Simulation summary

## NbICl4 (C2/c)
r2SCAN+rVV10 results
formation energy per atom: -1.30 eV per atom

## orthorhombic Fe₃As₂P₄ (Pnnm, #58)
DFT-HSE06 results
calculated VBM–CBM gap: 1.49 eV

## orthorhombic CaYFeTe₄ (Pmm2, #25)
DFT-r2SCAN results
maximum atomic magnetic moment μ_max: 3.47 μ_B
magnetization: 0.00 T
magnitude of the spin polarisation P at the Fermi energy: 0.0 %
magnetic energy difference ΔE = E_other − E_FM (lowest-energy other order): -317 meV per magnetic atom

## NiGeO3 (R-3)
DFT-r2SCAN results
volume: 9.6 Å³/atom

## antifluorite Be₂B
DFT-PBEsol results
room-temperature resistivity: 4.8 μΩ-cm

## trigonal NbVSi (P3m1, #156)
AM05 results
electronic DOS in a window of about ±0.2 eV centered on the Fermi energy: 0.613 states/eV per atom
mean magnitude of the group velocity on the Fermi surface: 4.520 10⁵ m/s

## rhombohedral Be₂B₂C (R-3m, #166)
DFT-r2SCAN results
volume: 6.6 Å³/atom

## orthorhombic SrGd₂B₂N₄ (Immm, #71)
PBEsol, Reuss's bound at 300 K results
bulk modulus in the Reuss approximation at 300 K calculated with the PBEsol functional: 129.9 GPa

## rutile ZnF₂, +1% biaxial strain in the (001) plane
PET-OMAD-S (machine-learned potential) results
E_strain: 0.917 meV per atom
mean biaxial stress (tension positive): 1.240 GPa

## triclinic Be₂Os(CN)₆ (P1, #1)
r2SCAN+rVV10 results
formation energy per atom: -0.11 eV per atom

## LaNbS4 (C2/c)
DFT-PBEsol results
remark: without LO-TO splitting
top zone-centre optical mode: 416 cm⁻¹

## cubic LiZnSb
r2SCAN+rVV10 results
crystallographic density D_x: 5.35 g cm⁻³
signed distance to the hull of all other phases (positive above): -54 meV per atom
atomization energy per atom: 2.47 eV per atom
lab value: LiZnSb (GaGeLi type, P63mc): density 5.222 g/cm³

## GeSi3O8 (C2), +1.6% uniaxial strain along [010], other dimensions held
HSE06@PBE results
calculated VBM–CBM gap: 6.81 eV

## rhombohedral K₆Mg₅(CO₃)₈ (R-3, #148)
r2SCAN+rVV10 results
shear elastic modulus: 34 GPa
Young's modulus: 89 GPa

## orthorhombic GdYbLuO₄ (Cmc2₁, #36)
DFT-r2SCAN results
volume: 13.8 Å³/atom

## GaCrO3 (R-3)
r2SCAN+U results
crystallographic density D_x: 5.81 g cm⁻³
signed distance to the hull of all other phases (positive above): 13 meV per atom

## breithauptite (NiSb) (P6₃/mmc, #194)
DFT-PBEsol results
volume: 16.8 Å³/atom
lab value: volume 17.28 Å³/atom (diffraction)

## Th3P4-type Pa₃As₄
DFT-r2SCAN results
crystallographic density D_x: 10.37 g cm⁻³
signed distance to the hull of all other phases (positive above): -39 meV per atom
atomization energy per atom: 5.56 eV per atom
total density of states (TDOS) at E_F: 1.31 per eV per atom

## LuBaPI2 (P-6m2), at 6 GPa
rVV10 results
volume: 36.3 Å³/atom

## monoclinic ICl (P2₁/c, #14)
HSE06+D3 results
calculated minimum direct band gap: 2.95 eV
crystallographic density D_x: 4.06 g cm⁻³
lab value: density 3.66 g/cm³ (β, 273 K)

## alpha-Ti
DFT (LDA) results
volume: 16.1 Å³/atom
lab value: volume 17.66 Å³/atom (diffraction)

## tetragonal Sr₂SbH₂ (I4/mmm, #139)
DFT-PBEsol results
formation energy per atom: -0.75 eV per atom

## monoclinic LuScW₂N₆ (C2/c, #15)
r2SCAN+rVV10 results
net spin moment: 0.00 Bohr magnetons per atom

## Bi2CdFeO6 (R3)
DFT-r2SCAN results
magnetic polarization (J = μ_0M) from r2SCAN: 0.00 T

## orthorhombic BaI₂ (Pmn2₁, #31)
r2SCAN+rVV10 results
calculated VBM–CBM gap: 3.99 eV

## β-ZrNCl, at 1.5 GPa
PBE+D3(BJ) results
lowest zone-centre optic mode frequency (negative when imaginary): 127.5 cm⁻¹
directionally averaged lattice thermal conductivity κ_L at 300 K: 13.47 W/m·K
basal-plane (⊥ c) lattice thermal conductivity at T = 300 K: 18.83 W/m·K
κ_L,c(300 K): 2.752 W/m·K
average lattice thermal conductivity of the isotopically pure crystal at 300 K: 14.26 W/m·K

## Ag2InAu (P4/mmm)
DFT-PBEsol results
lowest zone-centre optic mode frequency (negative when imaginary): 74.76 cm⁻¹
ρ_ph(300 K) in the ab plane: 5.807 μΩ-cm
ρ_ph(300 K) along c: 6.685 μΩ-cm
electron-phonon coupling parameter: 0.357
average distance an electron travels between collisions at 300 K: 15.72 nm

## trigonal Zr₂TiS₃Se₃ (P3m1, #156)
optB88-vdW results
formation energy per atom: -1.55 eV per atom

## monoclinic LiScZrO₄ (P2/c, #13)
DFT-HSE06 results
calculated VBM–CBM gap: 5.78 eV

## zincblende HgS
PET-OMAD-S (machine-learned potential) results
formation energy per atom: -0.19 eV per atom
lab value: formation enthalpy -53.6 kJ/mol (black, cubic)

## tetragonal Na₃BN₂ (I4/mmm, #139)
DFT-HSE06 results
calculated VBM–CBM gap: 2.20 eV

## tetragonal Bi₂O₂Te (I4/mmm, #139)
r2SCAN+rVV10 results
crystallographic density D_x: 9.58 g cm⁻³
signed distance to the hull of all other phases (positive above): -32 meV per atom
atomization energy per atom: 3.68 eV per atom